Calculated properties

Compound & Symmetry & System & Method & Result & expt. \\
\hline
ZrO2 & Pnma & at 600 K & r²SCAN & frequency below which heat is carried (50%) 85 cm-1; frequency below which heat is carried (90%) 274 cm-1 & - \\
Sn4IrLi & I4/mcm & - & r²SCAN & reflectance (450 nm) 58 %; reflectance (550 nm) 58 %; reflectance (633 nm) 60 %; reflectance (650 nm) 61 % & - \\
Zn5SSe2Te2 & I-4m2 & (100)-oriented surface, 4.1 Å film & PBEsol & surface energy 0.31 J/m2 & - \\
C16H10ClN3O2Zn & P21/m & - & r²SCAN+rVV10 & bulk modulus 26 GPa & - \\
Cr3GaNa3O8 & R-3m & - & HSE06 & theoretical band gap 0.83 eV & - \\
Mg2Ni2RuZn5 & P4/mbm & - & r²SCAN & quadrupole coupling size (Ni) 7.42 MHz; highest NQR line (Ni) 3.95 MHz; field gradient Vzz (Ru) 3.96 ×10²¹ V/m²; field gradient's asymmetry (Ru) 0.00; quadrupole coupling size (Ru) 44.0 MHz; highest NQR line (Ru) 13.2 MHz & - \\
Zn3Y & Pnma & - & r²SCAN & volume 18.0 Å³/atom & volume 18.62 Å³/atom (diffraction) \\
InNiCa & C2/m & - & r²SCAN & mean Bader basin volume (Ca) 14.9 Å³; mean Bader basin volume (Ni) 20.1 Å³; mean Bader basin volume (In) 30.5 Å³ & - \\
AlSr2BaO & P4/mmm & - & r²SCAN+rVV10 & plasma frequency 1.64 eV; rms Fermi velocity 2.45 ×10⁵ m/s; resistivity times mean free path 51.7 ×10⁻¹⁶ Ω m²; lowest plasma frequency 1.46 eV; highest plasma frequency 1.94 eV; resistivity times mean free path along best axis 38.4 ×10⁻¹⁶ Ω m² & - \\
RbN3 & R-3m & - & G0W0+BSE & binding energy of the lowest direct exciton 3.980 eV; energy of the lowest bright exciton 6.120 eV; refractive index at 589 nm with excitons 1.551 & - \\
MgRh4Al3 & Cmmm & - & HSE06 & theoretical band gap 0.00 eV & - \\
Zn3Ba2As2O2 & I4/mmm & n-type conduction & HSE06 + SOC & highest power factor over relaxation time (with a coefficient of at least 100 microvolt per K, 300 K) 4.4 ×10¹⁰ W/(m K² s) & - \\
Li4Np3VSe8 & R-3m & - & r²SCAN & net magnetic moment 0.88 μB/atom & - \\
Fe2NbB4 & Immm & - & r²SCAN & largest spin moment within a sphere 2.01 μB & - \\
ZnRh2Ti & P4/mmm & - & r²SCAN & states at the Fermi level per eV per atom of its element (Ti 3d) 0.19; states at the Fermi level per eV per atom of its element (Rh 4d) 0.074; states at the Fermi level per eV per atom of its element (Zn 3d) 0.004 & - \\
2H-WS2 & P63/mmc & interstitial W & DD-RSH-CAM & zero phonon line (electron capture at charge +2) 0.82 eV; mean phonon energy (electron capture at charge +2) 29 meV & - \\